We ran r2SCAN+U on Nb2MoO6 (P2/c) and found that its theoretical electronic band gap is 0.46 eV.
We ran r²SCAN on Al2BiSbO8 (Cmmm, no. 65) (remark: doubtful: two programs disagree under PBEsol) and found that its theoretical electronic band gap is 1.02 eV.
We ran HSE06 on Co4Ga (I4/m) and found that its theoretical electronic band gap is 0.00 eV.
We ran r²SCAN on Tb2O2Te (I4/mmm, no. 139) (remark: 4f levels left out) and found that its theoretical electronic band gap is 1.55 eV.
We ran r2SCAN+rVV10 on Cu3SiTe (P1, no. 1) and found that its theoretical electronic band gap is 0.00 eV.
When Rb2Pd3US6 (Fmmm, no. 69) is calculated with HSE06, the theoretical electronic band gap is 1.69 eV.
When HfTiSi4C6 (Cm) is calculated with HSE06, the theoretical electronic band gap is 1.51 eV.
We ran r2SCANh on Na2In2GeSe6 (Cc, no. 9) (using the r2SCAN-rVV10 relaxed structure) and found that its theoretical electronic band gap is 2.41 eV. In experiments on it, the band gap is 2.47 eV (powder, UV-vis-NIR diffuse reflectance).